Computed values

an AgPt2(100) slab (P21/m) (slab thickness = 8.1 Å) was studied in EAM (force field), where its surface energy equals 1.2 J/m².
Within r²SCAN, Na2In2(HPO4)4·H2O (P-1) is found to have an electrons per atom (filled shells, P 3p) of 1.1, a band centre from the valence band top (filled shells, P 3p) of -4.96 eV, an electrons per atom (filled shells, O 2p) of 5.0 and a band centre from the valence band top (filled shells, O 2p) of -2.74 eV.
Within LC-ωPBE, ordered In0.5Al0.5P (I-42d) (structure from r2SCAN relaxation) is found to have a calculated band gap of 6.6 eV. Experiment gives In0.5Al0.5P (alloy, F-43m) a smallest direct gap of 2.69 eV (film, 5 K).
AlZnNi3Y (P2/m) was studied in r²SCAN, where its absorption of a small sphere in water (400 to 700 nm) equals 23 μm²/μm³ and its absorption of a small sphere in water (700 to 1350 nm) equals 5.4 μm²/μm³.
Fm-3m LiCl(100) deposited on F-43m TbNiSb(110) was studied in r2SCAN+rVV10, where its work of separation equals 0.529 J/m², its shortest distance across equals 2.80 Å and its interface dipole equals -0.805 eV.
Within r²SCAN, Pb substituting for Sn (site 3 of 3) in Sn3Ge4Te7 (Cm) (1 in 12) (remark: doubtful: the cells may differ in a second way, such as a distortion that only some of them made, so their differences needn't come from the stated change) is found to have a calculated widest gap near the Fermi level of 0.638 eV and a calculated gap between filled and empty levels of 0.638 eV.
Within r2SCAN+D3(BJ), InGa5Te3Se3 (Cm) (at 1.5 GPa) is found to have a volume of 27 Å³ per atom.
layered perovskite Nb2Sr2O7 (Cmc21) was studied in r²SCAN, where its calculated least direct gap equals 3.40 eV. Experiment gives Nb2Sr2O7 (Cmc21) an optical gap of 3.87 eV (at an unstated temperature, by diffuse reflectance, on a powder).
a Rh2Sb/β-Ga2O3(100) Schottky contact was studied in r²SCAN, where its interface energy equals 1.36 J/m².
Within r2SCAN+rVV10, Re2NS2Cl11 (C2/c) is found to have an electron effective mass of 21.00 electron masses.
L21 SnMnRh2 was studied in r2SCAN, with independent particles, where its film's extinction coefficient k at 248 nm equals 2.30 and its film's refractive index n at 248 nm equals 2.02.
B7N3Sb2As2 (P1) was studied in PBEsol, where its volume equals 11 Å³ per atom.
P (P2/m) was studied in r2SCAN+rVV10, where its formation energy equals 0.0 eV per atom. In experiments on P (red), the formation enthalpy is -18 kJ/mol (298 K).
SnTi3 (Pm-3m) (+1% strain along [111], no Poisson relaxation) was studied in r²SCAN, where its lowest optical phonon at the zone centre (negative if imaginary) equals 157.6 cm⁻¹.
PdK4P2S8 (P-1) was studied in r2SCAN and r2SCAN+rVV10, where its static dielectric constant equals 7.
Within r²SCAN, CoRhIO6 (P-31c) is found to have a field gradient Vzz (I) of 4.78 ×10²¹ V/m², a field gradient's asymmetry (I) of 0.00, a quadrupole coupling size (I) of 79.6 MHz, a highest NQR line (I) of 23.9 MHz, a field gradient Vzz (O) of -14.7 ×10²¹ V/m² and a field gradient's asymmetry (O) of 0.74.
Within vdW-DF2, In2CuCo2 (I4/mmm) is found to have a density of states within about 0.2 eV of the Fermi level of 0.923 states/eV per atom, a spin polarisation near the Fermi level of -61.69 % and a largest spin moment on one atom of 1.385 μB.
tavorite FeSO4F (C2/c) was studied in GW (G0W0 from r2SCAN), where its calculated least direct gap equals 4.25 eV, its calculated band gap with spin-orbit coupling equals 4.24 eV, its quasiparticle weight at valence top equals 0.70 and its quasiparticle weight at conduction bottom equals 0.62.
PbSiN2 (I-42d) (with the lattice vectors of CaSiN2) was studied in HSE06, where its mean distance to the nearest neighbour equals 1.904 Å and its mean distance from the Pb site to its 4 nearest neighbours equals 2.525 Å.
Interstitial Y in YScO3 (Ibca) was studied in r2SCAN with HSE06 band edges, where its unpaired electrons (charge +3) equals 0.00, its unpaired electrons (charge +2) equals 1, its unpaired electrons (charge +1) equals 0.00, its unpaired electrons (charge 0) equals 1, its unpaired electrons (charge -1) equals 2 and its unpaired electrons (charge -2) equals 1.
UAsS (I4/mmm) was studied in SevenNet-l3i5 (machine-learned potential), where its shear modulus (Hill average) equals 53.11 GPa, its Young's modulus (Hill average) equals 130.5 GPa, its elastic constant C11 equals 138.9 GPa, its elastic constant C12 equals 54.27 GPa, its elastic constant C13 equals 40.37 GPa and its elastic constant C33 equals 176.0 GPa.
NiSn(BO3)2 (R-3) (at 600 K) was studied in r2SCAN+U, where its median free path (heat carriers) equals 27 nm, its median speed (heat carriers) equals 3.9 km/s and its median lifetime (heat carriers) equals 6.3 ps.
C8H6Br2O2 (P21/c) was studied in r2SCAN+rVV10, where its electron density of states mass equals 2.1 m_e, its effective density of conduction states at 300 K equals 7.4e+19 per cm³, its distance to the next conduction band equals 0.00 eV, its hole mass equals 5.5 m_e, its hole density of states mass equals 7.4 m_e and its effective density of valence states at 300 K equals 5.1e+20 per cm³.
TaW7 (P4/mmm) was studied in r²SCAN, where its shear modulus equals 146 GPa, its Young's modulus equals 377 GPa, its Poisson ratio equals 0.29, its density equals 18.9 g/cm³, its hydrostatic bulk modulus equals 305 GPa and its universal anisotropy index equals 0.05.